First-principles data

As measured, TiS2 (C2/m) has a volume of 39.12 Å³/atom (diffraction). rhombohedral TiS2 (R-3m, No. 166) was studied in r²SCAN+rVV10, where its cell volume per atom equals 19.9 Å3/atom.
A vacant C site (Va_{C}) in tetragonal Mg2B24C (P-4n2, No. 118) was studied in r²SCAN with HSE06 band edges (remark: further charges may be stable), where its number of unpaired electrons (q = +2) equals 0.00, its number of unpaired electrons (q = -1) equals 1 and its number of unpaired electrons (q = -3) equals 1.
Within HSE06, Se in place of Si at the interface of TiSi(010) on Si(110) (1.59×10¹⁴ per cm²) (remark: the contact is strongly strained; an idealized interface; the same calculation in r2SCAN failed its lab check) is found to have a relative energy E_rel on an interior Si lattice site (main interface site taken as zero) of 2.55 eV, a relative energy (Si site in the 3rd Si atomic layer vs. main interface site) of 1.81 eV, an energy on the substitutional site in the first atomic layer of Si relative to the main interface site of 0.00 eV and a relative energy (Si site in bulk-like TiSi vs. main interface site) of 1.84 eV.
Within r²SCAN+rVV10, a rhombohedral zinc metagermanate (0001)/cubic lead selenide (111) junction is found to have a W_sep of 0.49 J m⁻², a minimum distance across the interface d_min of 2.48 angstrom and an interface dipole potential step ΔV of 0.21 eV.
Within r²SCAN+rVV10, Fm-3m Ir(111) on P63/mmc Ti2AlC(0001) is found to have a W_sep of 6.31 J m⁻², a minimum distance across the interface d_min of 2.48 angstrom and a V_CPD of 0.826 eV.
Within r²SCAN+rVV10, triclinic (NH4)2PO2NH2S (P-1, No. 2) is found to have an energy above the hull (EAH) of 0.0 meV per atom, an atomisation energy per atom of 3.70 eV atom⁻¹ and a crystal density of 1.54 g/cm³.
Within r²SCAN+U, CaMnTi8(PO4)12 (R-3) is found to have a crystal density of 2.99 g/cm³ and a ΔE vs. competing phases of 0 meV per atom.
Within r²SCAN, Ag4AuF5 (Immm) is found to have a Drude plasma frequency of 0.29 eV, a root-mean-square Fermi velocity of 1.01 ×10⁵ m/s, a figure of merit ρ_0λ of 634 ×10⁻¹⁶ Ω m², a plasma frequency along the direction where it is lowest of 0.29 eV, a ħω_p (max) of 0.30 eV and a product of resistivity and electron mean free path along the most favourable axis of 607 ×10⁻¹⁶ Ω m².
When unstrained ZnP2 (P41212) is measured, the smallest direct gap is 2.46 eV (optical spectra). Within HSE06, ZnP2 (Pna21) (on the lattice of HgP2) is found to have a calculated min. direct gap of 2.519 eV.
orthorhombic Li2Ce2Ge3 (Cmcm, No. 63) was studied in r²SCAN, where its nearest-neighbour spacing d(Ge–Ge) equals 2.49 angstrom, its NN Li–Ge separation equals 2.59 angstrom, its NN Li–Ce separation equals 3.13 angstrom and its NN Ce–Ge separation equals 3.16 angstrom.
Ca2PdAuP2 (Amm2) was studied in rev-vdW-DF2 (remark: doubtful), where its N(E) within ~0.4 eV of E_F equals 0.281 states/eV per atom.
Within r²SCAN, orthorhombic CaSbF5 (Pbcm, No. 57) is found to have a c-axis hole effective mass of 3.4 m_0, an a-axis hole effective mass of 8.8 m_0 and a hole eff. mass (b direction) of 14 m_0.